Ba3O [No. 67] by r2SCAN+rVV10 (remark: the magnetic order is undecided) -> net magnetic moment 0.26 μB per atom
Ti3V3Ga2 [R32] by DFT (r2SCAN) -> net magnetic moment 0.00 μB per atom
AlCoMn2 [No. 216], +4.5% shear strain between [110] and [001] by DFT (r2SCAN) (remark: doubtful: the run may have ended in a false, metastable or unconverged electronic or spin state) -> net magnetic moment 2.00 μB per atom [experimental value: unstrained AlCoMn2 (F-43m): saturation moment per atom 0.5 μB (polycrystal, 5 K, SQUID magnetometry)]
Ni8Ti(100) slab [No. 139], 11.1 Å film by DFT (r2SCAN) -> net magnetic moment 0.45 μB per atom
BBePd2 [No. 38] by DFT (PBEsol) -> net magnetic moment 0.00 μB per atom
F6MgMo [No. 163], +0.8% biaxial strain in the (0001) plane by HSE12s -> net magnetic moment 0.25 μB per atom
Pd6Cu5Ge, (010) film, about 13 Å thick (on the ordered crystal's own axes), with Ni for the outermost Cu by DFT (PBEsol) -> net magnetic moment 0.11 μB per atom
magnesium antimonate [No. 162] by DFT (r2SCAN) -> net magnetic moment 0.00 μB per atom
nickel tungstate [No. 13], +2% biaxial strain in the (010) plane, other dimensions held by DFT (r2SCAN) -> net magnetic moment 0.33 μB per atom
AlCr5V6 [No. 71] by DFT (r2SCAN) -> net magnetic moment 0.09 μB per atom
NdO6RbTa2 [No. 51] by r2SCAN+rVV10 (remark: 4f moments left out) -> net magnetic moment 0.00 μB per atom
BiCaIrO6 [No. 163] by DFT (r2SCAN) -> net magnetic moment 0.00 μB per atom
O6RuV2 [No. 136] by r2SCAN+U -> net magnetic moment 0.44 μB per atom
manganese disilicide [No. 225] by DFT (PBEsol) -> net magnetic moment 0.48 μB per atom
C8H20AsLiO4 [No. 15], at 9 GPa by r2SCAN+rVV10 -> net magnetic moment 0.06 μB per atom
Br2FLa2N [No. 72] by hybrid DFT (HSE06) -> net magnetic moment 0.00 μB per atom
Cu3Ge10Ni9Si2 [No. 143] by r2SCAN+rVV10 -> net magnetic moment 0.00 μB per atom
Ge8Mg16P32Sn7Ti [No. 82] by r2SCANh -> net magnetic moment 0.00 μB per atom
Cs4Ag3SrF12 [Im-3m] by DFT (r2SCAN) -> net magnetic moment 0.15 μB per atom
NbNiRu [No. 38] by DFT (r2SCAN) -> net magnetic moment 0.05 μB per atom
CaFe2F10 [Pc] by r2SCAN+U -> net magnetic moment 0.00 μB per atom
B2Fe3Nb [No. 65] by DFT (r2SCAN) -> net magnetic moment 0.35 μB per atom
Rh3SiSn2 [No. 189] by DFT (r2SCAN) -> net magnetic moment 0.00 μB per atom
Ba2CuO6Ta [No. 225] by DFT (r2SCAN) -> net magnetic moment 0.00 μB per atom
NbSe4Te2V2 [No. 156] by r2SCAN+D3(BJ) -> net magnetic moment 0.13 μB per atom
CsPbVBr6 [C2] by r2SCAN+U+rVV10 -> net magnetic moment 0.22 μB per atom
Bi3Nb4Rh4Sb [No. 215] by hybrid DFT (HSE06) -> net magnetic moment 0.33 μB per atom
CoSn [No. 194] by DFT (r2SCAN) -> net magnetic moment 0.00 μB per atom
Ca5In [C2/m] by DFT (r2SCAN) -> net magnetic moment 0.00 μB per atom
AgCu2SbTe4 [No. 121] by r2SCAN+rVV10 -> net magnetic moment 0.00 μB per atom
CuO4P [No. 62] by DFT (r2SCAN) -> net magnetic moment 0.00 μB per atom
Co2GaHf2 [No. 127] by DFT (r2SCAN) -> net magnetic moment 0.00 μB per atom